Simulation summary

hybrid DFT (HSE06) gives K3ScSb2O6 (space group No. 164) a calculated smallest valence-to-conduction band separation at the same k-point of 4.09 eV, a calculated E_gap with SO coupling of 3.69 eV and a calculated minimum direct band gap with spin-orbit coupling of 4.03 eV.
r²SCAN+rVV10 with HSE06 band edges gives a lithium-site vacancy in LiCaYBr6 (space group No. 163) (remark: further charges may be stable) a FWHM at 300 K of the luminescence from electron capture by a centre of charge 0 of 0.60 eV.
r²SCAN+rVV10 predicts that stannite-type Cu2HgGeTe4 has an Im ε_inter at ħω = 0.5 eV of 4.8, an Im ε_inter at ħω = 0.75 eV of 6.0, an Im ε_inter at ħω = 1 eV of 9.0, an Im ε_inter at ħω = 1.25 eV of 15, an Im ε_inter at ħω = 1.5 eV of 10 and an Im ε_inter at ħω = 2 eV of 8.8.
PET-OMat-S (machine-learned potential) gives a neutral As vacancy in PtPd8As2 (space group P-1) (33-atom cell, from the pure elements) an E_form of 2.05 eV.
DFT (r2SCAN) gives Sc6GeS3 (space group No. 12) a shear modulus G of 47 GPa and a modulus of elasticity of 118 GPa.
DFT (r2SCAN) gives LaSc2Ge4 (space group No. 71) an average volume per atom of 21.6 Å³ per atom.
hybrid DFT (HSE06) predicts that hexagonal beryllium nitride has a calculated smallest valence-to-conduction band separation at the same k-point of 6.11 eV. In experiments on Be3N2 (Ia-3), the band gap is 3.8 eV (film, ellipsometry).
r²SCAN+rVV10 gives NaLi2Sr8Cu2Si4Cl5 (space group No. 166) a shear modulus G of 26 GPa and a modulus of elasticity of 62 GPa.
r²SCAN+D3(BJ) predicts that ordered Sr0.5Ca0.5AsP2 (space group No. 1) (remark: doubtful: it includes the strain energy of another functional's geometry) has a formation energy of -0.72 eV per atom.
r²SCAN + SOC predicts that BaCaSi (space group No. 62) (remark: The undoped crystal's own electrons and holes change the coefficient by 10 μV/K or more up to 10¹⁹ per cm³ at 600 K and up to 10²⁰ at 900 K, and the second set's often at heavier doping and lower temperature too. Those values, of which some even have their sign reversed, hang on the gap, and on giving electrons and holes the same relaxation time. r2SCAN usually makes a gap too narrow. HSE06 gives these bands a gap of 0.68 eV) has an intrinsic Seebeck coefficient along the c axis at 300 K of -599 uV/K, an intrinsic Seebeck coefficient along the c axis at 600 K of -322 uV/K and an intrinsic Seebeck coefficient along the c axis at 900 K of -236 uV/K.
PET-MAD-S 1.6 (machine-learned potential) predicts that Ba2PtCuBiSb (space group No. 187) (periodic 1/1 multilayer) has a formation energy of -0.91 eV per atom.
hybrid DFT (HSE06) predicts that rock-salt lead telluride (space group No. 225) has a clamped-ion dielectric permittivity ε(∞) of 22.1, a n of 4.70, an optical birefringence of 0.000, an optical reflectivity at photon energies below E_g of 0.422 and an optical polarizability of 14.3 Å³ per formula unit. When PbTe (Fm-3m) is measured, the electronic permittivity is 33 (approximate value) and the refractive index is 5.5 (infrared).
DFT (r2SCAN) predicts that Ca2Co12P7 (space group No. 174) has a density of 6.72 g/cm^3, a formation energy ΔE_cp relative to the most competing phases of -25 meV per atom, a cohesive energy (E_coh) of 4.66 eV per atom and a D(E_F) of 0.23 per eV per atom.
HISS gives Pd2CuGa (space group P4/mmm) (-1.6% biaxial strain in the (001) plane) an average volume per atom of 13.6 Å³ per atom.
DFT (r2SCAN) predicts that Ti7Ga2 (space group No. 164) has a volume-specific absorption cross-section σ_abs/V of a small sphere in H₂O (400–700 nm) of 12 μm²/μm³ and a volume-specific absorption cross-section σ_abs/V of a small sphere in H₂O (700–1350 nm) of 4.9 μm²/μm³.
r²SCAN+rVV10 gives a-Sb40Ge24Se36 (remark: a learned potential made the glass; this method failed its lab check; its conductivities tend to be low) a κ_AF at 300 K of 0.156 W/(m K) and a thermal diffusivity at 300 K of 0.116 mm²/s.
r²SCAN+rVV10 gives β-Ta2N(10-10) deposited on rhombohedral MgCN2(01-12) (remark: this method failed a lab check: work of separation) an ideal work of separation (W_sep) of 1.46 J/m².
r²SCAN+rVV10 gives SrLaI2Br2 (space group No. 15) an EFG V_zz (Br) of -8.58 ×10²¹ V/m², a η_Q(Br) of 0.47, a magnitude of C_Q(Br) of 64.1 MHz and a highest ν_NQR(Br) of 33.2 MHz.
DFT-PBEsol predicts that In (space group I4/mmm) (-1% uniaxial strain along [001]) has an average volume per atom of 25.4 Å³ per atom. Measurements on unstrained In (I4/mmm) find a volume of 26.14 Å³/atom (diffraction).
DFT (r2SCAN) predicts that La4Pt2Au (space group No. 141) has an Im ε_inter at ħω = 0.5 eV of 66, an Im ε_inter at ħω = 0.75 eV of 50, an Im ε_inter at ħω = 1 eV of 47, an Im ε_inter at ħω = 1.25 eV of 35, an Im ε_inter at ħω = 1.5 eV of 28 and an Im ε_inter at ħω = 2 eV of 11.
r²SCAN+rVV10 predicts that the interchange of one Al atom and one Ga atom in Ga2AlSb3 (space group No. 119) (charge: 0) has a total energy change on exchanging the positions of two nearby atoms of 0.00 eV.
r²SCAN+rVV10 with HSE06 band edges gives lithium at the magnesium position in ordered Mg0.75Hg0.25Te (space group No. 215) a FWHM at 300 K of the luminescence from electron capture by a centre of charge 0 of 0.38 eV.
DFT (r2SCAN) gives CsSc(HPO4)2 (space group No. 14) an elastic constant C46 of -1.2 GPa.
DFT (r2SCAN) gives Ca2Ni3Zn (space group No. 194) a wavelength of the dip in reflectivity of 400 nm and a R_min at the reflectivity dip of 49 %.